Computed values

With r2SCAN, we obtain for RhBO3 in R-3c, rhombohedral an εs of 8.5.
With r²SCANh, we obtain for Li7SbO6 in R3, rhombohedral an εs of 9.0.
Calculations on Y2GeMoO8 in I-4, tetragonal with r²SCAN+D3(BJ) yield an εs of 15.7.
Experimentally, Mg2V2O7 (P-1) has a static permittivity of 10.5 (polycrystal, microwave dielectric measurement). With r2SCAN, we obtain for Mg2V2O7 in C2/c an εs of 7.1.
With r²SCAN+U and HSE06, we obtain for the strontium iron scandium oxide Sr3FeScO6 in R-3c, rhombohedral an εs of 18.1.
With r2SCAN, we obtain for CdSiN2 in I-42d, tetragonal (-2.4% biaxial strain in the (001) plane) an εs of 10.2.
Calculations on cesium manganese bromide in P6_3/mmc, hexagonal with r²SCAN+U+rVV10 and HSE06 yield an εs of 7.4.
Calculations on the lithium indium ruthenium hydride LiInRuH6 in P312, trigonal with LDA yield an εs of 24.9.
With PBEsol, we obtain for Rb2SeCl6 in Fm-3m an εs of 8.3.
With r²SCAN and r²SCAN+rVV10, we obtain for BaSrAg2P2 in P-3m1 an εs of 21.3.
Calculations on Be2Zn2TeS3 in Pm, monoclinic with r2SCAN yield an εs of 8.6.
Calculations on the mercury zinc sulfide HgZn3S4 in P-43m, cubic with r2SCAN yield an εs of 10.8.
Calculations on BiSnBS4 in P21 with r²SCAN and r²SCAN+rVV10 yield an εs of 26.8.
Experimentally, Y2SiO5 (C2/c) has a static permittivity of 9.8 (least principal value, infrared generalized ellipsometry). With PBE0, we obtain for X2 phase yttrium orthosilicate an εs of 10.7.
With r2SCAN, we obtain for the barium molybdenum nitride Ba3MoN4 in Pbca, orthorhombic an εs of 15.9.
With PBEsol, we obtain for Sr6AsP3 in Cm, monoclinic (remark: doubtful) an εs of 17.8.
With r²SCAN and r²SCAN+rVV10, we obtain for GaPSe3S in P1, triclinic an εs of 9.1.
With PBEsol+U, we obtain for the calcium niobium oxide CaNb3O6 in Immm, orthorhombic an εs of 24.7.
Calculations on the strontium beryllium oxide SrBe3O4 in P-62c, hexagonal with r2SCAN yield an εs of 8.3.
Calculations on the bismuth gallium oxide BiGaO3 in Cm, monoclinic with r2SCAN yield an εs of 35.8.
In experiments on NaNbO3 (perovskite, Pbcm), the static permittivity is 350. Calculations on ilmenite-type sodium niobate in R-3, rhombohedral with r2SCAN yield an εs of 14.1.
Calculations on BiFe2InO6 in R3 with r²SCAN+U and HSE06 yield an εs of 27.4.
With r²SCAN+rVV10 and HSE06, we obtain for the yttrium manganese selenide Y4MnSe7 in Cm, monoclinic an εs of 27.7.
Calculations on Cd2Zn2SeTe3 in Cm, monoclinic (on the lattice of Mg2Zn2SeTe3) with PBEsol (remark: doubtful) yield an εs of 11.7.
With PBEsol, we obtain for NaGaAsH in P3m1, trigonal (remark: doubtful) an εs of 14.1.
With PBEsol, we obtain for Zr4Pt4PbGeSn2 in Cm (remark: doubtful) an εs of 21.7.
In experiments on PrAlO3 (R-3c), the static permittivity is 23.2 (ceramic, at 10 GHz). Calculations on rhombohedral praseodymium aluminate with PBE+D3 yield an εs of 24.3.
Calculations on CuPbAsO4 in P-1, triclinic (+1.5% biaxial strain in the (001) plane) with PBEsol yield an εs of 14.4.
Calculations on RbGdTi2O6 in Cmc21 with r²SCAN, with HSE06's ε∞ yield an εs of 35.5.
Measurements on LiNbO3 (R3c) find a static permittivity of 28 (single crystal, 298 K, component along modulating field). Calculations on lithium niobate in P6_3, hexagonal with HSE06 yield an εs of 28.3.
With r2SCAN, we obtain for the strontium palladium oxide Sr3Pd2O6 in C2/c, monoclinic an εs of 12.6.
With r²SCAN and HSE06, we obtain for Ba2Fe2OS2F2 in I4/mmm, tetragonal an εs of 15.2.